Simulation summary

r2SCAN run on tetragonal Pd3Pb intermetallic (space group No. 139) finished: volumetric mass density = 13.00 g/cm^3, E_hull (compound itself excluded from the hull) = 37 meV/atom, cohesive energy per atom = 4.06 eV atom⁻¹, Fermi-level density of states = 0.34 per eV per atom [measured: Pd3Pb (Pm-3m): density = 13.32 g/cm³ (synthetic)]
r²SCAN+rVV10 run on monoclinic Nd2BC (space group No. 12) finished: volumetric mass density = 5.94 g/cm^3, E_hull (compound itself excluded from the hull) = -13 meV/atom, Fermi-level density of states = 0.56 per eV per atom
PBE run on hexagonal RaIr2 intermetallic (space group No. 191) finished: volumetric mass density = 12.37 g/cm^3, cohesive energy per atom = 5.30 eV atom⁻¹, Fermi-level density of states = 1.29 per eV per atom
r2SCAN run on YFe6Ge6 (space group P6/mmm) finished: volumetric mass density = 7.68 g/cm^3, E_hull (compound itself excluded from the hull) = 4 meV/atom, cohesive energy per atom = 4.47 eV atom⁻¹, Fermi-level density of states = 0.41 per eV per atom
r2SCAN run on monoclinic Ba2BC2N2(CN) (space group No. 11) finished: volumetric mass density = 3.51 g/cm^3, E_hull (compound itself excluded from the hull) = 350 meV/atom, cohesive energy per atom = 5.75 eV atom⁻¹
r²SCAN+U run on tetragonal K2MnWO5 (potassium manganese tungsten oxide) (space group No. 99) finished: volumetric mass density = 5.21 g/cm^3, E_hull (compound itself excluded from the hull) = 141 meV/atom
r2SCAN run on NiCoO(CN2) (space group Pmn21) finished: volumetric mass density = 5.02 g/cm^3, E_hull (compound itself excluded from the hull) = 117 meV/atom, cohesive energy per atom = 5.19 eV atom⁻¹
r2SCAN run on triclinic CaZn(SeCN)4 (space group No. 1) finished: volumetric mass density = 2.56 g/cm^3, cohesive energy per atom = 4.60 eV atom⁻¹
PBEsol run on w-BN finished: volumetric mass density = 3.503 g/cm^3, mean nearest-neighbor separation = 1.560 Å, a = 2.542 Å, c = 4.205 Å, mean bond length between the B site and its 4 nearest neighbours = 1.563 Å [measured: density = 3.454 g/cm³ (w-BN (wurtzite)), a = 2.549 Å (wurtzite, ceramic, X-ray diffraction)]
r²SCAN+D4 run on tetragonal CuXeI (space group No. 129) finished: volumetric mass density = 4.82 g/cm^3
PBEsol run on hexagonal BaIr2In9 intermetallic (space group No. 191) finished: volumetric mass density = 8.86 g/cm^3, Fermi-level density of states = 0.17 per eV per atom
r2SCAN run on orthorhombic MgAuCl3 (magnesium gold chloride) (space group No. 62) finished: volumetric mass density = 4.61 g/cm^3, E_hull (compound itself excluded from the hull) = 46 meV/atom, cohesive energy per atom = 3.19 eV atom⁻¹
r²SCAN+D4 run on tetragonal BiCO2I3 (space group No. 123) finished: volumetric mass density = 4.57 g/cm^3
r2SCAN run on orthorhombic SrHg2 intermetallic (space group No. 74) finished: volumetric mass density = 9.54 g/cm^3, E_hull (compound itself excluded from the hull) = -45 meV/atom, cohesive energy per atom = 1.47 eV atom⁻¹, Fermi-level density of states = 0.58 per eV per atom
r2SCAN run on orthorhombic ZrWRe intermetallic (space group No. 74) finished: volumetric mass density = 14.23 g/cm^3, E_hull (compound itself excluded from the hull) = 2 meV/atom, cohesive energy per atom = 7.36 eV atom⁻¹, Fermi-level density of states = 0.56 per eV per atom
r2SCAN run on CoO(OH) (space group Pmn21) finished: volumetric mass density = 5.60 g/cm^3, E_hull (compound itself excluded from the hull) = 14 meV/atom, cohesive energy per atom = 4.42 eV atom⁻¹ [measured: CoO(OH) (R-3m): density = 4.72 g/cm³]
PBE run on orthorhombic AgGaSeS (space group No. 33) finished: volumetric mass density = 5.00 g/cm^3, E_hull (compound itself excluded from the hull) = 2 meV/atom, cohesive energy per atom = 3.19 eV atom⁻¹
r2SCAN run on orthorhombic EuSi (europium silicide) (space group No. 63) finished: volumetric mass density = 5.99 g/cm^3, cohesive energy per atom = 4.10 eV atom⁻¹, Fermi-level density of states = 0.82 per eV per atom [measured: density = 5.693 g/cm³ (X-ray)]
PBE run on Na3ICl2 (space group Cmcm) finished: volumetric mass density = 2.26 g/cm^3, E_hull (compound itself excluded from the hull) = 50 meV/atom, cohesive energy per atom = 2.84 eV atom⁻¹
r2SCAN run on Sr2CoIrO6 (space group I4/m) finished: volumetric mass density = 7.21 g/cm^3, cohesive energy per atom = 5.21 eV atom⁻¹, Fermi-level density of states = 0.31 per eV per atom
r2SCAN run on rhombohedral CoGeO3 (space group No. 148) finished: volumetric mass density = 6.07 g/cm^3, E_hull (compound itself excluded from the hull) = 20 meV/atom, cohesive energy per atom = 4.97 eV atom⁻¹
r²SCAN+rVV10 run on trigonal LuCuSe2 (lutetium copper selenide) (space group No. 156) finished: volumetric mass density = 7.52 g/cm^3, E_hull (compound itself excluded from the hull) = 14 meV/atom, cohesive energy per atom = 4.88 eV atom⁻¹ [measured: LuCuSe2 (trigonal, P-3): density = 7.35 g/cm³ (X-ray)]
r²SCAN+rVV10 run on SbCl5 (space group P63/mmc) finished: volumetric mass density = 2.70 g/cm^3, E_hull (compound itself excluded from the hull) = 30 meV/atom, cohesive energy per atom = 2.44 eV atom⁻¹
r²SCAN+U run on tetragonal Cs2MnFeO4 (cesium manganese iron oxide) (space group No. 82) finished: volumetric mass density = 5.06 g/cm^3, E_hull (compound itself excluded from the hull) = 76 meV/atom
r2SCAN run on rhombohedral LaWN3 (lanthanum tungsten nitride) (space group No. 160) finished: volumetric mass density = 9.24 g/cm^3, E_hull (compound itself excluded from the hull) = 13 meV/atom
r2SCAN run on cubic MgO (magnesium oxide) (space group No. 225), NM calculation finished: volumetric mass density = 3.60 g/cm^3, cohesive energy per atom = 5.25 eV atom⁻¹ [measured: MgO (Fm-3m): cohesive energy = 239 kcal/mol (six-coordinate structure); MgO (periclase, Fm-3m): density = 3.58 g/cm³ (298 K)]
r2SCAN run on tetragonal CaPd5P (calcium palladium phosphide) (space group No. 123) finished: volumetric mass density = 8.88 g/cm^3, E_hull (compound itself excluded from the hull) = 51 meV/atom, cohesive energy per atom = 4.33 eV atom⁻¹, Fermi-level density of states = 0.22 per eV per atom
r2SCAN run on rhombohedral Ca2BiH (calcium bismuth hydride) (space group No. 166) finished: volumetric mass density = 4.70 g/cm^3, cohesive energy per atom = 2.83 eV atom⁻¹
r²SCAN+rVV10 run on tetragonal Cs4I3Cl (space group No. 123) finished: volumetric mass density = 4.48 g/cm^3, cohesive energy per atom = 3.01 eV atom⁻¹
r2SCAN run on triclinic CuMg2TaO5 (copper magnesium tantalum oxide) (space group No. 1) finished: volumetric mass density = 6.07 g/cm^3, cohesive energy per atom = 5.87 eV atom⁻¹
r²SCAN+rVV10 run on tetragonal ThSnAs (thorium tin arsenide) (space group No. 129) finished: volumetric mass density = 9.03 g/cm^3, E_hull (compound itself excluded from the hull) = 43 meV/atom, cohesive energy per atom = 5.32 eV atom⁻¹, Fermi-level density of states = 0.58 per eV per atom
r²SCAN+D4 run on orthorhombic LiAu2PS4 (space group No. 23) finished: volumetric mass density = 5.59 g/cm^3, E_hull (compound itself excluded from the hull) = 8 meV/atom